formula; symmetry; system; functional; remark; result; experiment
NbSe2; P63/mmc; P substituting for Se (site 2 of 2), 1 in 32; r²SCAN+D3(BJ); doubtful: the cells may differ in a second way, such as a distortion that only some of them made, so their differences needn't come from the stated change; average DOS within approximately ±0.4 eV of the Fermi level 0.581 states/eV per atom; -
MnFeCo2Ni4; P-4m2; Au replacing Ni (Au_{Ni}) (next to 4 Co, 2 Fe, 2 Mn and 4 Ni), 1 in 16; r²SCAN+rVV10; -; "average DOS within approximately ±0.4 eV of the Fermi level 0.640 states/eV per atom; degree of spin polarisation around EF -50.45 %; total spin moment per cell 49.79 Bohr magnetons; largest local magnetic moment (spin contribution) 3.580 Bohr magnetons"; -
Nb5WC2N4; P3m1; P substituting for N (site 4 of 4), 1 in 16; HSE06; -; average DOS within approximately ±0.4 eV of the Fermi level 0.243 states/eV per atom; -
Ge5C; P2_1; +1.5% uniaxial strain along [010]; r²SCAN; -; "average DOS within approximately ±0.4 eV of the Fermi level 0.234 states/eV per atom; axial stress under uniaxial loading (tensile positive) 0.207 GPa"; -
ordered ZrSi0.25Ge0.75; Pm; -; r²SCAN; -; "average DOS within approximately ±0.4 eV of the Fermi level 0.291 states/eV per atom; highest Γ-point phonon frequency of the simulation cell 337.6 cm⁻¹; formation energy referenced to the Pnma phases of ZrSi and ZrGe 4.298 meV per atom"; -
NbRu2Pt; C2/m; -; vdW-DF3-opt1; -; average DOS within approximately ±0.4 eV of the Fermi level 0.736 states/eV per atom; -
Ba3CaSn2Sb4; C2; -; r²SCAN; -; average DOS within approximately ±0.4 eV of the Fermi level 0.385 states/eV per atom; -
Mo3VS8; P-6m2; at 4.5 GPa; rev-vdW-DF2+SOC; -; "average DOS within approximately ±0.4 eV of the Fermi level 0.202 states/eV per atom; largest local magnetic moment (spin contribution) 0.403 Bohr magnetons; largest absolute orbital contribution to an atom's magnetic moment 0.004 Bohr magnetons"; -
Y2BiO2; I4/mmm; -; r²SCAN; -; average DOS within approximately ±0.4 eV of the Fermi level 0.117 states/eV per atom; -
BaSr3Ni4Si4; I4mm; +2.25% biaxial strain in the (100) plane, other dimensions held; HSEsol; -; "average DOS within approximately ±0.4 eV of the Fermi level 0.526 states/eV per atom; energy difference ΔE with respect to the unstrained lattice 5.924 meV per atom; mean in-plane stress (negative in compression) 1.558 GPa"; -
Ta3ReS8; P-6m2; -; LDA; -; average DOS within approximately ±0.4 eV of the Fermi level 0.615 states/eV per atom; -
La4Ni6Au2SiGe7; I-42m; +2% biaxial strain in the (001) plane; r²SCAN+rVV10; -; "average DOS within approximately ±0.4 eV of the Fermi level 0.530 states/eV per atom; mean in-plane stress (negative in compression) 3.164 GPa"; -
Ir4Pd2InGa5; I4/mmm; -; SCAN; -; average DOS within approximately ±0.4 eV of the Fermi level 0.251 states/eV per atom; -
Ti5Co2; C2/c; at 5 GPa; LDA; doubtful: the cell's symmetry or starting geometry may have kept it from a lower structure; average DOS within approximately ±0.4 eV of the Fermi level 1.091 states/eV per atom; -
rock-salt CrN; Fm-3m; -; PBEsol; -; "average DOS within approximately ±0.4 eV of the Fermi level 1.034 states/eV per atom; degree of spin polarisation around EF 46.28 %; highest Γ-point phonon frequency of the simulation cell 501.2 cm⁻¹; largest local magnetic moment (spin contribution) 1.550 Bohr magnetons"; ordered moment 2.4 μB (for Cr, in the orthorhombic phase below the Néel point, by neutron diffraction)
La4Y2Si3Se3; C2/m; -; HSE06; -; average DOS within approximately ±0.4 eV of the Fermi level 0.236 states/eV per atom; -
Y2Pt2Bi; P4/mbm; neutral Y vacancy (V_{Y}), 30-atom cell; HSE06; -; average DOS within approximately ±0.4 eV of the Fermi level 0.360 states/eV per atom; -
ordered ScSe0.8S0.2; Immm; neutral Sc vacancy (V_{Sc}) (site 3 of 3), 30-atom cell; r²SCAN+SOC; -; average DOS within approximately ±0.4 eV of the Fermi level 0.556 states/eV per atom; -
WPd6Zn; P4/mmm; -; r²SCAN+SOC; -; average DOS within approximately ±0.4 eV of the Fermi level 0.427 states/eV per atom; -
InAu2Sb; Pm; -; HSE06; -; average DOS within approximately ±0.4 eV of the Fermi level 0.339 states/eV per atom; -
Sc2Mn3Zn3Cd; Cm; -; HISS; -; average DOS within approximately ±0.4 eV of the Fermi level 0.382 states/eV per atom; -
Sc6Sn2O; P-3m1; neutral Sc antisite on the Sn site (Sc_{Sn}), 27-atom cell; r²SCAN; -; average DOS within approximately ±0.4 eV of the Fermi level 0.998 states/eV per atom; -
Sn4Zn4Te7Se; Cm; -; rev-vdW-DF2; doubtful; average DOS within approximately ±0.4 eV of the Fermi level 0.148 states/eV per atom; -
Co2NiCu; P3m1; neutral Cu vacancy (V_{Cu}), 36-atom cell; r²SCAN; -; "average DOS within approximately ±0.4 eV of the Fermi level 0.744 states/eV per atom; degree of spin polarisation around EF -58.74 %; largest local magnetic moment (spin contribution) 1.903 Bohr magnetons"; -
HfPtSe2Te2; C2/m; -; r²SCAN+rVV10; -; average DOS within approximately ±0.4 eV of the Fermi level 0.187 states/eV per atom; -
Mg4Zn3HgF8; R-3m; -; PBEsol; -; "average DOS within approximately ±0.4 eV of the Fermi level 0.125 states/eV per atom; elastic tensor component C11 84.13 GPa; elastic tensor component C12 13.73 GPa; elastic tensor component C13 4.16 GPa; elastic tensor component C33 6.65 GPa; elastic tensor component C44 -0.22 GPa"; -
Pt2BiSb; P-6m2; -; HSE06; -; average DOS within approximately ±0.4 eV of the Fermi level 0.430 states/eV per atom; -
RuRh2Co2; P3m1; Fe replacing Co (Fe_{Co}) (next to 12 Co), 25% Fe; r²SCAN; -; "average DOS within approximately ±0.4 eV of the Fermi level 1.103 states/eV per atom; degree of spin polarisation around EF -9.72 %; total spin moment per cell 9.189 Bohr magnetons; largest local magnetic moment (spin contribution) 3.025 Bohr magnetons"; -
Sc6SiGeC2; Fm-3m; -; mBEEF; -; "average DOS within approximately ±0.4 eV of the Fermi level 0.441 states/eV per atom; formation energy referenced to the Pm-3m phases of Sc3SiC and Sc3GeC 0.551 meV per atom"; -
ordered In2Se0.5S0.5; R-3m; 2 + 2 superlattice; BEEF-vdW; -; average DOS within approximately ±0.4 eV of the Fermi level 0.326 states/eV per atom; -
RhCo2Ni3Al6; P4/mmm; neutral Ni vacancy (V_{Ni}) (site 1 of 2), 48-atom cell; r²SCAN; -; "average DOS within approximately ±0.4 eV of the Fermi level 0.365 states/eV per atom; degree of spin polarisation around EF 10.43 %; total spin moment per cell 6.168 Bohr magnetons; largest local magnetic moment (spin contribution) 0.865 Bohr magnetons"; -
InAs4Al2N7; R3m; -; LDA; -; average DOS within approximately ±0.4 eV of the Fermi level 0.203 states/eV per atom; -